First-principles data

* CuAu-I Ga<sub>0.5</sub>Al<sub>0.5</sub>As: DFT (PBEsol) atomic volume 23.0 Å3/atom
* cubic NbTiMo<sub>2</sub> (space group Fm-3m): DFT (r2SCAN) atomic volume 16.2 Å3/atom
* AsCl5 (space group Pmmn): r2SCAN+rVV10 atomic volume 27.4 Å3/atom
* tetragonal BaCaSi (space group P4/nmm): DFT (PBE) atomic volume 33.7 Å3/atom
* orthorhombic LiFeF<sub>4</sub> (space group Pbcn): hybrid DFT (HSE06) atomic volume 10.4 Å3/atom
* tetragonal AlB<sub>2</sub>P<sub>2</sub>As (space group I-4m2), uniaxial strain ∥ [001]: +1.5%: r2SCAN+D4 atomic volume 15.1 Å3/atom
* rhombohedral AgNO<sub>3</sub> (lunar caustic) (space group R3c): DFT (r2SCAN) atomic volume 12.6 Å3/atom [measured: AgNO3 (Pbca): volume = 12.97 Å³/atom (diffraction)]
* orthorhombic Cs<sub>2</sub>Pt<sub>3</sub>Ge<sub>4</sub> (space group Ibam): r2SCAN+rVV10 atomic volume 26.6 Å3/atom
* orthorhombic ordered In<sub>0.5</sub>Ga<sub>0.5</sub>Sb (space group Pmmn), P = 4 GPa: PET-MAD-S 1.6 (machine-learned potential) atomic volume 24.4 Å3/atom
* orthorhombic WNCl<sub>2</sub> (space group Cmcm): r2SCAN+U+rVV10 atomic volume 23.8 Å3/atom
* monoclinic CaMnAs<sub>2</sub> (space group P2<sub>1</sub>/m): DFT (PBE) atomic volume 20.8 Å3/atom
* tetragonal Ti<sub>3</sub>SnH (space group P4/mmm): DFT (r2SCAN) atomic volume 14.5 Å3/atom
* MgCuSn (space group F-43m): DFT (r2SCAN) atomic volume 19.6 Å3/atom [measured: volume = 20.09 Å³/atom (diffraction)]
* Be3Al2Si5C8 (space group R3m): DFT-LDA atomic volume 9.4 Å3/atom
* tetragonal Na<sub>3</sub>PO<sub>4</sub> (sodium orthophosphate) (space group I-42m): hybrid DFT (HSE06) atomic volume 13.6 Å3/atom
* cubic YRh<sub>3</sub>H (space group Pm-3m): DFT (r2SCAN) atomic volume 13.3 Å3/atom
* InSnBi7 (space group R-3m): DFT (r2SCAN) atomic volume 37.0 Å3/atom
* rhombohedral ordered AlSb<sub>0.5</sub>P<sub>0.5</sub> (space group R-3m): DFT (PBEsol) atomic volume 19.3 Å3/atom
* double perovskite Ba<sub>2</sub>DySbO<sub>6</sub>: DFT (PBEsol) atomic volume 14.8 Å3/atom [measured: volume = 14.98 Å³/atom (diffraction)]
* NaLaW2O6 (space group Fm-3m): DFT (r2SCAN) atomic volume 12.3 Å3/atom
* cubic plumbous fluoride, P = 5 GPa: DFT (PBEsol) atomic volume 16.1 Å3/atom [measured: PbF2 (Fm-3m) at ambient pressure: volume = 17.38 Å³/atom (diffraction)]
* ZrNbF6 (space group Fm-3m): DFT (PBE) atomic volume 18.8 Å3/atom
* hexagonal TiP (titanium(III) phosphide) (space group P6<sub>3</sub>/mmc): DFT (r2SCAN) atomic volume 15.5 Å3/atom
* omega-phase titanium, uniaxial strain ∥ [1-100]: -1%: DFT-LDA atomic volume 15.7 Å3/atom [measured: unstrained Ti (P63/mmc): volume = 17.64 Å³/atom (diffraction)]
* monoclinic Li<sub>2</sub>Be<sub>2</sub>SiTe<sub>5</sub> (space group C2): DFT (r2SCAN) atomic volume 26.4 Å3/atom
* rhombohedral PbMgF<sub>6</sub> (space group R-3): DFT (r2SCAN) atomic volume 13.7 Å3/atom [measured: volume = 13.88 Å³/atom (diffraction)]
* tetragonal GdWH<sub>8</sub> (space group I4mm): DFT (r2SCAN) atomic volume 8.7 Å3/atom
* monoclinic Lu<sub>2</sub>SbSe<sub>3</sub>I<sub>3</sub> (space group Cm): rev-vdW-DF2 atomic volume 33.9 Å3/atom
* ThIF3 (space group P21/m): r2SCAN+rVV10 atomic volume 19.7 Å3/atom
* monoclinic Lu<sub>2</sub>Se<sub>3</sub> (lutetium sesquiselenide) (space group P2<sub>1</sub>/m): r2SCAN+rVV10 atomic volume 24.5 Å3/atom
* cubic Mo<sub>3</sub>Ti (space group Pm-3n): DFT (r2SCAN) atomic volume 15.8 Å3/atom
* w-BN (space group P63mc), at 9 GPa: PET-MAD-S 1.6 (machine-learned potential) atomic volume 5.8 Å3/atom [measured: BN (F-43m) at ambient pressure: volume = 5.91 Å³/atom (diffraction)]